DFT results

SrLaPt (Pmmn) by r2SCAN+rVV10 → energy of formation -0.8 eV per atom
Lu2Zr4Ga3N3 (Cmcm) by DFT (r2SCAN) → energy of formation -1.3 eV per atom
Hf5GaSn3 (P63/mcm) by DFT (PBEsol) → energy of formation -0.5 eV per atom
La₄NiRh₂ (Fdd2) by DFT (r2SCAN) → energy of formation -0.5 eV per atom
SbSeI (Pnma) by optB86b-vdW → energy of formation -0.3 eV per atom [experiment: formation enthalpy -22.3 kcal/mol (vapour pressure measurement)]
Y₀.₅Sr₀.₅B₆ (Pm-3m), random-alloy phase by DFT (r2SCAN) → energy of formation -0.5 eV per atom
β-PtO₂ (Pnnm) by r2SCANh → energy of formation -0.6 eV per atom [experiment: PtO2 (phase not stated): formation enthalpy -134 kJ/mol (298 K)]
ordered Ga₀.₅Al₀.₅Bi (Aem2) by DFT (PBEsol) → energy of formation 0.1 eV per atom
AgAu₅Ga (P4/mmm) by DFT (r2SCAN) → energy of formation -0.1 eV per atom
MoCr₂Ir₅ (Fmm2) by DFT (r2SCAN) → energy of formation -0.3 eV per atom
L21 Co₂TiAl by revPBE → energy of formation -0.6 eV per atom [experiment: formation enthalpy -220 kJ/mol (powder, 298 K, high-temperature direct synthesis calorimetry)]
Li₃SbS₃ (Pna2₁) by DFT (r2SCAN) → energy of formation -1.1 eV per atom
Ce₂(CN₂)N₂ (P-3m1) by DFT (r2SCAN) → energy of formation -1.2 eV per atom
Cu₃GeO₄ (Cm) by DFT (r2SCAN) → energy of formation -0.9 eV per atom
Ba₆MgZn₂In₃ (Immm) by DFT (PBEsol) → energy of formation -0.3 eV per atom
ordered Ba₀.₅Sr₀.₅Mg (P4/mmm) by vdW-DF3-opt2 → energy of formation -0.1 eV per atom
Sr2MnAu3Sb4 (P-4m2) by r2SCAN+rVV10 → energy of formation -0.6 eV per atom
Ni3Sn4 (C2/m) by DFT (r2SCAN) → energy of formation -0.2 eV per atom [experiment: formation enthalpy -168 kJ/mol]
Ta₂RuPt (I4/mmm) by DFT (r2SCAN) → energy of formation -0.5 eV per atom
Nb₄CoGa (Pm) by DFT (r2SCAN) → energy of formation -0.2 eV per atom
AcCuSeS (P2₁/c) by DFT (r2SCAN) → energy of formation -1.6 eV per atom
Tl₃CuNb₂Se₁₂ (P2₁/c) by rev-vdW-DF2 → energy of formation -0.4 eV per atom
NaYTeS (R3m) by r2SCAN+rVV10 → energy of formation -1.8 eV per atom
Rb2YNpO6 (Fm-3m) by DFT (r2SCAN) → energy of formation -2.9 eV per atom
BaAl₂ZrO₆ (R-3) by vdW-DF2 → energy of formation -3.4 eV per atom
Ag5IO6 (R-3c) by r2SCAN+rVV10, corrected for spin-orbit coupling → energy of formation -0.3 eV per atom
K3IO5 (P4/nmm) by DFT (r2SCAN) → energy of formation -1.2 eV per atom
CaMg₂AsSb (P3m1) by optPBE-vdW → energy of formation -0.9 eV per atom
TiIrZn₃ (P2₁/m) by DFT (r2SCAN) → energy of formation -0.4 eV per atom
Ir3AgCu2 (P3m1) by MACE-MPA-0 (machine-learned potential) → energy of formation 0.2 eV per atom
Zn₂GaSbN₄ (Pc) by r2SCAN+rVV10 → energy of formation -0.2 eV per atom
SnNi₄S₄ (I-42m) by DFT (r2SCAN) → energy of formation -0.1 eV per atom